First-principles data

When CoAl2Si [P2_1/c] is calculated with DFT-r2SCAN, the ΔH_f is -0.29 eV per atom.
When gillespite-type CaCrSi4O10 is calculated with r2SCAN+U, the ΔH_f is -3.04 eV per atom.
When Rh4Cu3Ag2 [Imm2] is calculated with mBEEF (remark: doubtful: it includes the strain energy of another functional's geometry), the ΔH_f is 0.20 eV per atom.
When LaIn4AgS8 [R3m] is calculated with PET-OMAD-S (machine-learned potential), the ΔH_f is -0.75 eV per atom.
We ran r2SCAN+rVV10 on RbCeZnSe3 [Cmcm] and found that its ΔH_f is -1.61 eV per atom.
When Hf4Al3SiC7 [P3m1] is calculated with DFT-r2SCAN, the ΔH_f is -0.64 eV per atom.
When Na4(O2)3 [Cc] is calculated with DFT-r2SCAN, the ΔH_f is -0.99 eV per atom.
We ran DFT-r2SCAN on MgMnIr2 [P4/mmm] and found that its ΔH_f is -0.40 eV per atom.
We ran DFT-HSE06 on Cs3RbSc4S8 [R3m] and found that its ΔH_f is -1.89 eV per atom.
We ran DFT-r2SCAN on La2MgAl [Imm2] and found that its ΔH_f is -0.23 eV per atom.
When In4SeS5 [Pmmn] is calculated with r2SCAN+rVV10, the ΔH_f is -0.69 eV per atom.
We ran optB88-vdW on Co2NiCuAl4 [Pmm2] (remark: doubtful: it includes the strain energy of another functional's geometry) and found that its ΔH_f is -0.53 eV per atom.
When Ba2PdBi3 [Pmm2] is calculated with r2SCAN+rVV10, the ΔH_f is -0.80 eV per atom.
When PtCu6Au5 [Immm] is calculated with DFT-r2SCAN, the ΔH_f is -0.09 eV per atom.
When Pd4Sb [C2/m] is calculated with DFT-r2SCAN, the ΔH_f is -0.32 eV per atom.
We ran DFT-r2SCAN on Rb3WH7 [Fmm2] and found that its ΔH_f is -0.19 eV per atom.
When CdHg4Zn3Se8 [R3m] is calculated with PET-OMat-S (machine-learned potential), the ΔH_f is -0.41 eV per atom.
We ran DFT-r2SCAN on Co2MnGe [Cmcm] and found that its ΔH_f is -0.22 eV per atom. As measured, Co2MnGe (Fm-3m) has a formation enthalpy of -126.4 kJ/mol (powder, 298 K, high-temperature direct synthesis calorimetry).
We ran MACE-MPA-0 (machine-learned potential) on La2MgN3 [Immm] and found that its ΔH_f is -0.95 eV per atom.
We ran DFT-r2SCAN on LiTbO2 [Pnma] and found that its ΔH_f is -3.17 eV per atom.
We ran r2SCAN+rVV10 on K2Ag3Br8 [C2/m] and found that its ΔH_f is -0.78 eV per atom.
When Na3Ba2YbBiSb2 [Amm2] is calculated with r2SCAN+rVV10, the ΔH_f is -0.96 eV per atom.
When La3Zn2Ge3 [Cmcm] is calculated with DFT-r2SCAN, the ΔH_f is -0.76 eV per atom.
When Ti6AlSn [P-6m2] is calculated with DFT-r2SCAN, the ΔH_f is -0.30 eV per atom.
When Ir3AgCu4 [Pmm2] is calculated with SG4, the ΔH_f is 0.18 eV per atom.
We ran vdW-DF2 on AlN and found that its ΔH_f is -1.62 eV per atom. In experiments on it, the formation enthalpy is -318 kJ/mol (hexagonal, 298 K).
We ran HSE06+D3 on goslarite (ZnSO4·7H2O) and found that its ΔH_f is -1.20 eV per atom. Experiment gives ZnSO4·7H2O (P212121) a formation enthalpy of -3078.6 kJ/mol for ZnSO4(H2O)7 (rhombic, 298 K).
We ran optB88-vdW on GeSc2Te4 [R3m] and found that its ΔH_f is -0.90 eV per atom.
When Cd4MnSe2Te3 [Imm2] is calculated with vdW-DF2 (remark: not the ground state; doubtful: it includes the strain energy of another functional's geometry), the ΔH_f is -0.41 eV per atom.
When SrPdGe [P-6m2] is calculated with DFT-r2SCAN, the ΔH_f is -0.73 eV per atom.
We ran DFT-r2SCAN on Pb(OH)2 [Cm] and found that its ΔH_f is -1.07 eV per atom. In the lab, Pb(OH)2 (phase not stated) shows a formation enthalpy of -514.5 kJ/mol (298.15 K).
We ran DFT-r2SCAN on Hf2SiO6 [C2/c] and found that its ΔH_f is -3.48 eV per atom.